{"compound": "Ca2NF", "space_group": "Fd-3m", "method": "r2SCAN", "average phonon frequency of the Ca atoms [cm-1]": 224, "average phonon frequency of the N atoms [cm-1]": 407, "average phonon frequency of the F atoms [cm-1]": 180}
{"compound": "nickel vanadium oxide Ni2V2O7", "space_group": "P21/c, #14", "method": "r²SCAN+U", "average phonon frequency of the Ni atoms [cm-1]": 217, "average phonon frequency of the V atoms [cm-1]": 408, "average phonon frequency of the O atoms [cm-1]": 455}
{"compound": "bismuth indium gallium sulfide BiInGa2S6", "space_group": "C2/c, #15", "method": "r2SCAN", "average phonon frequency of the Bi atoms [cm-1]": 77, "average phonon frequency of the In atoms [cm-1]": 105, "average phonon frequency of the Ga atoms [cm-1]": 175, "average phonon frequency of the S atoms [cm-1]": 232}
{"compound": "calcium gallium arsenide Ca3GaAs3", "space_group": "Pnma, #62", "method": "r2SCAN", "average phonon frequency of the Ca atoms [cm-1]": 168, "average phonon frequency of the Ga atoms [cm-1]": 155, "average phonon frequency of the As atoms [cm-1]": 142}
{"compound": "MnO(OH)", "space_group": "Pnma", "method": "r²SCAN+U", "average phonon frequency of the Mn atoms [cm-1]": 275, "average phonon frequency of the O atoms [cm-1]": 452, "average phonon frequency of the H atoms [cm-1]": 1608}
{"compound": "Ba3Fe2O6", "space_group": "I4/mmm", "method": "r²SCAN+U", "average phonon frequency of the Ba atoms [cm-1]": 112, "average phonon frequency of the Fe atoms [cm-1]": 248, "average phonon frequency of the O atoms [cm-1]": 344}
{"compound": "B4CaO7", "space_group": "Pmn21, #31", "method": "r2SCAN", "average phonon frequency of the Ca atoms [cm-1]": 163, "average phonon frequency of the B atoms [cm-1]": 860, "average phonon frequency of the O atoms [cm-1]": 609}
{"compound": "laitakarite (Bi4Se3)", "space_group": "R-3m", "method": "r²SCAN+rVV10", "mean phonon frequency [cm-1]": 91, "Debye temperature from the mean lattice vibrational frequency [K]": 174, "width of the widest forbidden frequency range between phonon bands [cm-1]": 0, "vibrational energy at 0 K [meV per atom]": 16.9, "isochoric specific heat capacity (298 K) [J g⁻¹ K⁻¹]": 0.160}
{"compound": "magnesium fluoride MgF2", "space_group": "I41/amd, #141", "method": "r2SCAN", "average phonon frequency of the Mg atoms [cm-1]": 354, "average phonon frequency of the F atoms [cm-1]": 309}
{"compound": "Mn-Co-Al compound MnCo6Al5", "space_group": "Cmmm, #65", "method": "r2SCAN", "average phonon frequency of the Mn atoms [cm-1]": 243, "average phonon frequency of the Co atoms [cm-1]": 223, "average phonon frequency of the Al atoms [cm-1]": 328}
{"compound": "polydymite (Ni3S4)", "method": "r2SCAN", "average phonon frequency of the Ni atoms [cm-1]": 214, "average phonon frequency of the S atoms [cm-1]": 285}
{"compound": "Ca2BiZnO5", "space_group": "Cmc21", "method": "r2SCAN", "average phonon frequency of the Ca atoms [cm-1]": 210, "average phonon frequency of the Bi atoms [cm-1]": 120, "average phonon frequency of the Zn atoms [cm-1]": 182, "average phonon frequency of the O atoms [cm-1]": 345}
{"compound": "Ag3SbSe4", "space_group": "Pmn21, #31", "method": "r²SCAN+rVV10", "average phonon frequency of the Ag atoms [cm-1]": 72, "average phonon frequency of the Sb atoms [cm-1]": 148, "average phonon frequency of the Se atoms [cm-1]": 135}
{"compound": "Ca2PdF6", "space_group": "Cmce", "method": "r2SCAN", "average phonon frequency of the Ca atoms [cm-1]": 222, "average phonon frequency of the Pd atoms [cm-1]": 193, "average phonon frequency of the F atoms [cm-1]": 288}
{"compound": "RbAgZrSeS2", "space_group": "P21/m", "method": "r²SCAN+rVV10", "average phonon frequency of the Rb atoms [cm-1]": 76, "average phonon frequency of the Ag atoms [cm-1]": 95, "average phonon frequency of the Zr atoms [cm-1]": 153, "average phonon frequency of the Se atoms [cm-1]": 137, "average phonon frequency of the S atoms [cm-1]": 240}
{"compound": "Ga3PSe3", "space_group": "Pmn21, #31", "method": "r2SCAN", "average phonon frequency of the Ga atoms [cm-1]": 176, "average phonon frequency of the P atoms [cm-1]": 319, "average phonon frequency of the Se atoms [cm-1]": 149}
{"compound": "SbSe", "space_group": "P-3m1", "method": "r²SCAN+rVV10", "mean phonon frequency [cm-1]": 105, "Debye temperature from the mean lattice vibrational frequency [K]": 201, "width of the widest forbidden frequency range between phonon bands [cm-1]": 0, "vibrational energy at 0 K [meV per atom]": 19.5, "isochoric specific heat capacity (298 K) [J g⁻¹ K⁻¹]": 0.242}
{"compound": "Mn5CrO12", "space_group": "C2/m", "method": "r²SCAN+U+rVV10", "average phonon frequency of the Mn atoms [cm-1]": 335, "average phonon frequency of the Cr atoms [cm-1]": 309, "average phonon frequency of the O atoms [cm-1]": 494}
{"compound": "Cs3MnBr5", "space_group": "I4/mcm", "method": "r²SCAN+U+rVV10", "average phonon frequency of the Cs atoms [cm-1]": 54, "average phonon frequency of the Mn atoms [cm-1]": 174, "average phonon frequency of the Br atoms [cm-1]": 81}
{"compound": "1T-PtS2", "space_group": "P-3m1", "method": "r²SCAN+rVV10", "average phonon frequency of the Pt atoms [cm-1]": 153, "average phonon frequency of the S atoms [cm-1]": 304}
{"compound": "CrSbSe4", "space_group": "C2/m, #12", "method": "r²SCAN+rVV10", "average phonon frequency of the Cr atoms [cm-1]": 221, "average phonon frequency of the Sb atoms [cm-1]": 136, "average phonon frequency of the Se atoms [cm-1]": 144}
{"compound": "Ag2HgSSnTe3", "space_group": "Cm, #8", "method": "r²SCAN+rVV10", "average phonon frequency of the Ag atoms [cm-1]": 76, "average phonon frequency of the Hg atoms [cm-1]": 55, "average phonon frequency of the Sn atoms [cm-1]": 129, "average phonon frequency of the Te atoms [cm-1]": 106, "average phonon frequency of the S atoms [cm-1]": 233}
{"compound": "barium uranium oxide BaUO4", "space_group": "Pbcm, #57", "method": "r2SCAN", "average phonon frequency of the Ba atoms [cm-1]": 96, "average phonon frequency of the U atoms [cm-1]": 162, "average phonon frequency of the O atoms [cm-1]": 358}
{"compound": "TmMoO4Cl", "space_group": "C2/m", "method": "r2SCAN", "average phonon frequency of the Tm atoms [cm-1]": 123, "average phonon frequency of the Mo atoms [cm-1]": 306, "average phonon frequency of the O atoms [cm-1]": 436, "average phonon frequency of the Cl atoms [cm-1]": 171}
{"compound": "K-Cd-Pb compound K2CdPb", "space_group": "Cmcm, #63", "method": "r2SCAN", "average phonon frequency of the K atoms [cm-1]": 85, "average phonon frequency of the Cd atoms [cm-1]": 75, "average phonon frequency of the Pb atoms [cm-1]": 60}
{"compound": "BaMg5As4", "space_group": "P-3m1", "method": "r2SCAN", "average phonon frequency of the Ba atoms [cm-1]": 88, "average phonon frequency of the Mg atoms [cm-1]": 217, "average phonon frequency of the As atoms [cm-1]": 143}
{"compound": "As6O24SrZr4", "space_group": "R-3, #148", "method": "r2SCAN", "average phonon frequency of the Sr atoms [cm-1]": 100, "average phonon frequency of the Zr atoms [cm-1]": 229, "average phonon frequency of the As atoms [cm-1]": 341, "average phonon frequency of the O atoms [cm-1]": 452}
{"compound": "matlockite-type BaClH", "method": "r2SCAN", "average phonon frequency of the Ba atoms [cm-1]": 90, "average phonon frequency of the H atoms [cm-1]": 794, "average phonon frequency of the Cl atoms [cm-1]": 133}
{"compound": "barium iron arsenide BaFe2As2", "space_group": "I4/mmm, #139", "method": "r2SCAN", "mean phonon frequency [cm-1]": 153, "Debye temperature from the mean lattice vibrational frequency [K]": 294, "width of the widest forbidden frequency range between phonon bands [cm-1]": 0, "vibrational energy at 0 K [meV per atom]": 28.5, "isochoric specific heat capacity (298 K) [J g⁻¹ K⁻¹]": 0.296, "expt.": "Debye temperature 297 K (in the antiferromagnetic phase, from the low-temperature heat capacity, on a single crystal)"}
{"compound": "BaTi4(PO4)6", "space_group": "R-3", "method": "r2SCAN", "average phonon frequency of the Ba atoms [cm-1]": 88, "average phonon frequency of the Ti atoms [cm-1]": 327, "average phonon frequency of the P atoms [cm-1]": 641, "average phonon frequency of the O atoms [cm-1]": 505}
{"compound": "C2K2O4", "space_group": "Pbam, #55", "method": "r2SCAN", "average phonon frequency of the K atoms [cm-1]": 128, "average phonon frequency of the C atoms [cm-1]": 944, "average phonon frequency of the O atoms [cm-1]": 470}
{"compound": "EuH3O3", "space_group": "P63/m, #176", "method": "r2SCAN", "remark": "Force constants that were fitted to randomly displaced supercells do give a clearly imaginary mode, which these waves may have missed", "average phonon frequency of the Eu atoms [cm-1]": 129, "average phonon frequency of the O atoms [cm-1]": 370, "average phonon frequency of the H atoms [cm-1]": 1585}